Computed values

When Ca2Pt3CuSi4 (P-4m2) is calculated with DFT-r2SCAN, the shear modulus is 46.0 GPa, the Young's modulus is 123 GPa, the Poisson ratio is 0.34, the density is 8.16 g/cm³, the hydrostatic bulk modulus is 130 GPa and the universal anisotropy index is 0.50.
When triclinic Yb2ZnS2O14Te2 (No. 2) is calculated with DFT-r2SCAN, the shear modulus is 26.7 GPa, the Young's modulus is 66.3 GPa, the Poisson ratio is 0.24, the density is 5.30 g/cm³, the hydrostatic bulk modulus is 36.7 GPa and the universal anisotropy index is 1.7.
When trigonal Cd2Na7 (No. 164) is calculated with r2SCAN+rVV10, the shear modulus is 4 GPa and the Young's modulus is 10 GPa.
When BaPt4Al4 (I4/m) is calculated with DFT-r2SCAN, the shear modulus is 34.3 GPa, the Young's modulus is 93.5 GPa, the Poisson ratio is 0.36, the density is 9.58 g/cm³, the hydrostatic bulk modulus is 114 GPa and the universal anisotropy index is 1.7.
We ran r2SCAN+U on cubic perovskite KMnF3 (Pm-3m) and found that its shear modulus is 31.5 GPa, its Young's modulus is 82.1 GPa, its Poisson ratio is 0.30, its density is 3.39 g/cm³, its hydrostatic bulk modulus is 69.2 GPa and its universal anisotropy index is 0.42. Experimentally, it has a shear modulus of 32.5 GPa (VRH average of elastic constants of Aleksandrov et al.), a Poisson's ratio of 0.294 (perovskite, single crystal, 298 K, Hill average of single-crystal constants, ultrasonic pulse), a density of 3.42 g/cm³ (perovskite) and a bulk modulus of 64.89 GPa (cubic perovskite, 298 K, adiabatic, from single-crystal elastic constants, ultrasonic pulse).
When Ca4Ti4O11 (P1) is calculated with DFT-r2SCAN, the shear modulus is 86 GPa and the Young's modulus is 219 GPa.
We ran DFT-r2SCAN on rhombohedral CrSm6O12 (No. 148) and found that its shear modulus is 59 GPa and its Young's modulus is 156 GPa.
We ran r2SCAN+rVV10 on monoclinic Cu2As4S3Cl2 (No. 11) and found that its shear modulus is 13.2 GPa, its Young's modulus is 33.8 GPa, its Poisson ratio is 0.27, its density is 4.05 g/cm³, its hydrostatic bulk modulus is 24.7 GPa and its universal anisotropy index is 0.24.
When cubic Pt2ZrMg (No. 225) is calculated with DFT-r2SCAN, the shear modulus is 40.1 GPa, the Young's modulus is 111 GPa, the Poisson ratio is 0.39, the density is 12.1 g/cm³, the hydrostatic bulk modulus is 162 GPa and the universal anisotropy index is 1.1.
We ran DFT-r2SCAN on rhombohedral CaRb2P2O6 (No. 166) and found that its shear modulus is 37.0 GPa, its Young's modulus is 94.6 GPa, its Poisson ratio is 0.28, its density is 3.58 g/cm³, its hydrostatic bulk modulus is 70.6 GPa and its universal anisotropy index is 0.55.
We ran DFT-r2SCAN on Cr4Al13Ge4 (F-43m) and found that its shear modulus is 70.6 GPa, its Young's modulus is 173 GPa, its Poisson ratio is 0.23, its density is 4.27 g/cm³, its hydrostatic bulk modulus is 105 GPa and its universal anisotropy index is 0.12.
When TiV2Pd (Ama2) is calculated with DFT-r2SCAN, the shear modulus is 75.4 GPa, the Young's modulus is 193 GPa, the Poisson ratio is 0.28, the density is 7.26 g/cm³, the hydrostatic bulk modulus is 147 GPa and the universal anisotropy index is 0.21.